{"formula": "face-centered cubic aluminum", "case": "(110)-plane biaxial strain: -0.5%", "xc": "r2SCAN meta-GGA", "remark": "doubtful: the k-mesh, or the interpolation on it, may be too coarse", "mean atomic volume [Å³ per atom]": 15.9, "observed": "unstrained Al (Fm-3m): volume = 16.41 Å³/atom (diffraction)"}
{"formula": "Rh-Ga compound RhGa3", "sg": "Pm-3m", "xc": "DFT (PBEsol)", "mean atomic volume [Å³ per atom]": 14.6, "observed": "RhGa3 (Cmc21): volume = 15.56 Å³/atom (diffraction)"}
{"formula": "Ca3Ge2P4", "sg": "P21/c", "xc": "r2SCAN meta-GGA", "mean atomic volume [Å³ per atom]": 22.7, "observed": "volume = 22.60 Å³/atom (diffraction)"}
{"formula": "Sc-In-Sn compound ScIn2Sn", "sg": "I4/mmm", "case": "without spin polarization", "xc": "r2SCAN meta-GGA", "mean atomic volume [Å³ per atom]": 23.0}
{"formula": "Y2PI2", "sg": "R-3m", "xc": "rev-vdW-DF2", "mean atomic volume [Å³ per atom]": 30.2}
{"formula": "Cs2Sn2O3", "sg": "R-3m", "xc": "r2SCAN meta-GGA", "mean atomic volume [Å³ per atom]": 26.3, "observed": "Cs2Sn2O3 (Pnma): volume = 26.63 Å³/atom (diffraction)"}
{"formula": "Ti3TaC4", "sg": "Pm-3m", "xc": "r2SCAN meta-GGA", "mean atomic volume [Å³ per atom]": 10.4}
{"formula": "Ca2YTaO6", "sg": "R-3", "xc": "HSE06 hybrid DFT", "mean atomic volume [Å³ per atom]": 13.4}
{"formula": "sodium lutetium oxide (Na3LuO3)", "sg": "P63/mmc", "xc": "r2SCAN meta-GGA", "mean atomic volume [Å³ per atom]": 14.6}
{"formula": "strontium silver iron oxide (Sr2AgFeO6)", "sg": "I4/m", "xc": "r2SCAN+U", "mean atomic volume [Å³ per atom]": 12.2}
{"formula": "PaOF3", "sg": "Cmcm", "xc": "r2SCAN+rVV10", "mean atomic volume [Å³ per atom]": 15.3}
{"formula": "ordered Sc0.5Al0.5N", "sg": "P4/mmm", "case": "uniaxial [110] strain of +2.4%", "xc": "DFT-LDA", "mean atomic volume [Å³ per atom]": 9.8}
{"formula": "wurtzite AlN", "sg": "P63mc", "case": "at 5 GPa", "xc": "PET-OMAD-S+D3(BJ) (machine-learned potential)", "mean atomic volume [Å³ per atom]": 10.0, "observed": "AlN (P63mc) at ambient pressure: volume = 10.43 Å³/atom (diffraction)"}
{"formula": "B2 nickel monoaluminide", "xc": "DFT (PBE)", "mean atomic volume [Å³ per atom]": 12.1, "observed": "volume = 11.96 Å³/atom (diffraction)"}
{"formula": "niobium ruthenium hydride (NbRu3H)", "sg": "Pm-3m", "xc": "r2SCAN meta-GGA", "mean atomic volume [Å³ per atom]": 12.0}
{"formula": "yttrium cobalt germanide (YCoGe3)", "sg": "I4mm", "xc": "r2SCAN meta-GGA", "mean atomic volume [Å³ per atom]": 17.5}